Calculations on PbSe (No. 194) with r2SCAN+rVV10 yield a me* in the ab plane of 0.21 m₀ and an electron effective mass along c of 0.090 m₀. As measured, PbSe (Fm-3m) has an electron mass of 0.3 m_e (density-of-states) and an electron mass of 0.07 m_e (300 K).
Calculations on Gd(OH)S (No. 11) with DFT (r2SCAN) yield a net magnetic moment μ of 0.0 μB/atom.
With DFT (r2SCAN), we obtain for Ca3Zn2Ga9 (C2/m) a unit-cell edge length a of 13.39 angstrom, a lattice constant b of 9.790 angstrom and a lattice constant c of 4.291 angstrom.
Calculations on the (11-1) surface of Mg2Pt2Ga (C2/c) with DFT (r2SCAN) yield a workfunction of 4.0 eV.
Calculations on Ir5BeGa4 (No. 123) with DFT (r2SCAN) yield a ρλ figure of merit along the worst transport axis of 27.1 ×10⁻¹⁶ Ω m².
With r2SCAN+U shifted to the HSE06 gap, we obtain for RbFe3P3O8F6 (No. 15) a n∞ of 1.56, a high-frequency dielectric constant ε∞ of 2.42, a refractive index n (λ = 589 nm) of 1.57, an optical birefringence (λ → ∞) of 0.016, a birefringence at 589 nm of 0.017 and a νd of 61.
With DFT (r2SCAN), we obtain for a (100)-oriented surface of Ni4Si3 (No. 220) (nonmagnetic calculation) (remark: perhaps lowered by a distortion) a surface energy γ of 1.1 J/m^2.
With DFT (r2SCAN), we obtain for CeNi5B2 (No. 71) an elastic shear modulus of 89 GPa and an E-modulus of 233 GPa.
Calculations on BeF2 (No. 180) with hybrid DFT (HSE06) yield a calculated smallest valence-to-conduction band separation at the same k-point of 10.50 eV and a calculated energy gap including spin-orbit interaction of 10.43 eV.
With hybrid DFT (HSE06), we obtain for the (10-10) surface of La6In2Al (P-62m) (21.9 Å film) a DOS near EF (about ±0.2 eV) of 1.142 states/eV per atom.
With hybrid DFT (HSE06), we obtain for HgUO2(TeO3)2 (No. 12) a calculated VBM–CBM gap of 3.9 eV.
With DFT (r2SCAN), we obtain for La2Be2O5 (No. 15) a magnitude of e²qQ/h at the Be site of 0.384 MHz and a highest Be NQR frequency of 0.196 MHz.
With hybrid DFT (HSE06), we obtain for Nb3O7F (No. 65) a calculated VBM–CBM gap of 3.0 eV. Experimentally, it has a band gap of 3.39 eV (powder, UV-Vis diffuse reflectance).
With r2SCAN+rVV10, we obtain for Gd2O3 (P63mc) (remark: the magnetic order is undecided) a largest atom-resolved magnetic moment of 6.84 μ_B, a saturation magnetization of 0.00 T and an energy of the lowest non-ferromagnetic order relative to the ferromagnetic state of -5 meV per magnetic atom.
Calculations on In_Cd in CdIn2GeAs4 (No. 121) with hybrid DFT (HSE06) yield an E(+1/0) - E_VBM of 0.47 eV and a donor ionization energy (+1/0) of 0.00 eV.
With DFT (r2SCAN), we obtain for a (001)-oriented surface of Sc2Mo3Si4 (No. 62) (Sc2Mo2 termination above Si) a workfunction of 3.7 eV.
With DFT (r2SCAN), we obtain for Li3Hg2SbO6 (No. 12) a mean Bader atomic volume of lithium of 3.4 Å³, a mean Bader atomic volume of mercury of 18.0 Å³, a mean Bader atomic volume of antimony of 8.9 Å³ and a mean Bader atomic volume of oxygen of 14.3 Å³.
Calculations on AuScS2 (No. 12) with r2SCAN shifted to the HSE06 gap yield a calculated E_onset − Eg of 0.51 eV, a direct optical absorption onset E_onset at 10 μm⁻¹ of 2.53 eV, a direct absorption coefficient at 589 nm of 0.022 per μm and an ideal solar conversion efficiency of a 0.5 micron thick PV cell without phonon-assisted absorption of 12.5 %.
Calculations on Ge3SnTe4 (No. 166) with DFT (r2SCAN) yield a lowest Γ-point phonon frequency excluding acoustic modes (imaginary reported as negative) of -97.56 1/cm.
Calculations on Ca2Rh4GeSb3 (No. 115) with DFT (r2SCAN) yield a N(EF) with SOC of 0.46 per eV per atom.
With r2SCAN+rVV10, we obtain for Rb3NaTh3S8 (No. 166) an energy separation between the two highest valence bands of 0.00 eV.
Calculations on Tl5Mg3Cl12 (No. 189) with r2SCAN+rVV10 yield a shortest Mg–Cl distance of 2.51 angstrom and a shortest Tl–Cl distance of 3.06 angstrom.
Calculations on Hf2NiGa3 (No. 8) with DFT (r2SCAN) yield a ρλ figure of merit along the worst transport axis of 22.0 ×10⁻¹⁶ Ω m².
Calculations on SrSi2 (No. 186) with r2SCAN+rVV10 yield an E_f of -0.3 eV per atom. Measurements on SrSi2 (I41/amd) find a formation enthalpy of -120.9 kJ/mol (298 K, Knudsen effusion mass spectrometry and weight loss).
With DFT (r2SCAN), we obtain for rock-salt TiC (uniaxial [110] strain of +1.5%, laterally clamped) a lowest Γ-point phonon frequency excluding acoustic modes (imaginary reported as negative) of 484.1 1/cm.
Calculations on MgSiS3 (No. 11) (evaluated at temperature T = 300 K) with r2SCAN+rVV10 yield a lattice heat conductivity of 5.9 W/m-K, a phonon thermal conductivity of the isotopically pure crystal of 5.9 W/m-K, a κ_lat (grain size 100 nm) of 4.2 W/m-K, a lattice contribution to the thermal diffusivity of 3.6 mm²/s, a constant-volume heat capacity of 1.64 MJ/(m³ K) and an anharmonic linewidth/frequency (heat-capacity-weighted, %) of 2.2.
With DFT (PBEsol), we obtain for Ti2Pd3NiGe3 (Amm2) (+3% biaxial strain in the (001) plane) a calculated VBM–CBM gap of 0.0 eV.
With r2SCAN+rVV10, we obtain for C26H32Cd2N6O12 (No. 2) an elastic constant C45 of -4.4 GPa, an elastic constant C46 of -0.9 GPa and an elastic constant C56 of -1.0 GPa.
With DFT (r2SCAN), we obtain for LaAg2In2 (I4/mmm) a ρλ figure of merit along the worst transport axis of 15.5 ×10⁻¹⁶ Ω m².
Calculations on K2Na3GaBr6 (No. 12) with hybrid DFT (HSE06) yield a calculated VBM–CBM gap of 4.2 eV.
Calculations on HgCdTe2 (No. 31) with r2SCAN+rVV10 yield an elastic constant C11 of 60.9 GPa, an elastic constant C12 of 36.6 GPa, an elastic constant C13 of 28.9 GPa, an elastic constant C22 of 60.3 GPa, an elastic constant C23 of 29.0 GPa and an elastic constant C33 of 73.2 GPa.
With r2SCAN+rVV10, we obtain for ThI2Br2 (C2/m) an energy above the convex hull of 42 meV per atom, a cohesive energy Ec of 4.09 eV per atom, a crystallographic density Dx of 5.42 g cm⁻³ and an E_form (SOC) of -1.638 eV per atom.